DFT results

* rhombohedral FeF₃ (R-3c): r2SCAN+U pressure derivative of the band gap -50.3 meV/GPa, calculated slope of E_g versus the natural logarithm of volume 0.91 eV, calculated dE_g^dir/d ln V 0.91 eV, d ln M/d ln V -0.01, bulk modulus 18.0 GPa [lab value: bulk modulus = 12 GPa (powder, high-pressure energy-dispersive X-ray diffraction)]
* A15 V₃Co: r2SCAN, quasi-harmonic to first order mean linear thermal expansion coefficient at room temperature from r2SCAN 6.7 ×10⁻⁶ K⁻¹, average linear thermal expansion coefficient from 300 to 1000 K calculated with r2SCAN 7.4 ×10⁻⁶ K⁻¹, Grüneisen γ (300 K, r²SCAN) 1.46, constant-volume thermal pressure coefficient at room temperature from the r2SCAN functional 4.51 MPa/K
* orthorhombic ZrOF₂ (Pca2₁), positive charge carriers (holes): HSE06 with spin–orbit coupling peak thermoelectric power factor per relaxation time at room temperature 9.5 ×10¹⁰ W/(m K² s), peak thermoelectric power factor per relaxation time at 600 K 27 ×10¹⁰ W/(m K² s), peak thermoelectric power factor per relaxation time at 900 K 39 ×10¹⁰ W/(m K² s)
* monoclinic Nb₂Pd₈In intermetallic (C2/m): DFT (r2SCAN) ħω_p (intraband, unscreened) 2.80 eV, lowest bare plasma energy over all polarisations 2.45 eV, α_s (opaque sample) 38 %, visible light transmittance of a 10 nm film 18 %, hyperbolic window width 0.00 eV, average interband dielectric loss factor ε″ over the 800–2500 nm band 52